Simulation summary

Crystal & Space group & Case & Method & Remark & Result & experimental value \\
\hline
Sc$_3$InGaN$_5$ & Imm2, #44 & - & hybrid DFT (HSE06) & - & lowest optical phonon at the zone centre (negative if imaginary) -67.40 cm⁻¹ & - \\
CsPd$_2$H & Fd-3m, #227 & - & DFT-PBEsol & - & lowest optical phonon at the zone centre (negative if imaginary) 65.83 cm⁻¹; birefringence (extraordinary less ordinary index) 0.000 & - \\
Ti3MoRu2 & P4/mmm & - & PET-OMat-S (machine-learned potential) & - & lowest optical phonon at the zone centre (negative if imaginary) 94.57 cm⁻¹ & - \\
LaLuO$_3$ & P6$_3$/mmc, #194 & - & DFT-PBEsol & - & lowest optical phonon at the zone centre (negative if imaginary) 57.39 cm⁻¹; mean electronic relative permittivity 4.291; long-wavelength refractive index (mean over directions) 2.071; birefringence (extraordinary less ordinary index) -0.036 & - \\
CaVO3 & Cmcm & - & PET-OMat-S (machine-learned potential) & - & lowest optical phonon at the zone centre (negative if imaginary) 67.84 cm⁻¹ & - \\
Ba$_2$Au$_2$CoO$_2$Se$_2$ & I4/mmm, #139 & - & DFT-PBEsol & - & lowest optical phonon at the zone centre (negative if imaginary) -51.19 cm⁻¹ & - \\
SrNiSi & P4/nmm, #129 & -1% isotropic strain within the (001) plane & hybrid DFT (HSE06) & - & lowest optical phonon at the zone centre (negative if imaginary) 80.79 cm⁻¹ & - \\
AlVO$_4$ & F-43m, #216 & at 3 gigapascals & DFT-PBEsol & - & lowest optical phonon at the zone centre (negative if imaginary) -95.93 cm⁻¹ & - \\
GaPO4 & F-43m & - & r2SCAN+D3(BJ) & - & lowest optical phonon at the zone centre (negative if imaginary) -134.1 cm⁻¹; mean electronic relative permittivity 2.051; long-wavelength refractive index (mean over directions) 1.432; birefringence (extraordinary less ordinary index) 0.000 & GaPO4 (P3121): electronic permittivity = 2.57 (optical); GaPO4 (cristobalite type): refractive index = 1.56 (at 589 nm) \\
Sr2Au2NiO2Se2 & I4/mmm & on the lattice of Sr2Ag2NiO2Se2 & DFT-PBEsol & - & lowest optical phonon at the zone centre (negative if imaginary) -54.95 cm⁻¹ & - \\
AgGaCl$_3$Br & P1, #1 & [100] axis strained uniaxially by +2% & hybrid DFT (HSE06) & - & lowest optical phonon at the zone centre (negative if imaginary) 23.98 cm⁻¹ & - \\
Cs$_2$NaTa$_3$O$_9$ & P-3m1, #164 & - & DFT (r2SCAN) & doubtful: two programs disagree under PBEsol & lowest optical phonon at the zone centre (negative if imaginary) -195.3 cm⁻¹ & - \\
B$_3$N$_2$P & Imm2, #44 & +1.2% isotropic strain within the (100) plane & SOGGA11 & - & lowest optical phonon at the zone centre (negative if imaginary) 347.7 cm⁻¹ & - \\
La$_2$CF$_2$ & P-3m1, #164 & - & rVV10 & - & lowest optical phonon at the zone centre (negative if imaginary) 89.09 cm⁻¹ & - \\
α-BaZrP$_2$O$_8$ & - & - & DFT (r2SCAN) & - & lowest optical phonon at the zone centre (negative if imaginary) 42.65 cm⁻¹; mean electronic relative permittivity 2.891; long-wavelength refractive index (mean over directions) 1.700 & - \\
Rb$_2$TlInBr$_4$ & P2/m, #10 & - & DFT-PBEsol & - & lowest optical phonon at the zone centre (negative if imaginary) 20.42 cm⁻¹; mean electronic relative permittivity 3.654; long-wavelength refractive index (mean over directions) 1.911 & - \\